First-principles data

1. Heusler InPd2Mn, (001) plane strained biaxially by +1.5%: LAK density of states within about 0.2 eV of the Fermi energy 0.407 states/eV per atom, average electron speed at the Fermi level 8.583 10⁵ m/s, electron spin polarization in an energy window around EF -18.54 %, maximum local spin moment 4.193 Bohr magnetons; vs lab value: unstrained InPd2Mn (Fm-3m): ordered moment = 4.3 μB (for Mn, by neutron diffraction)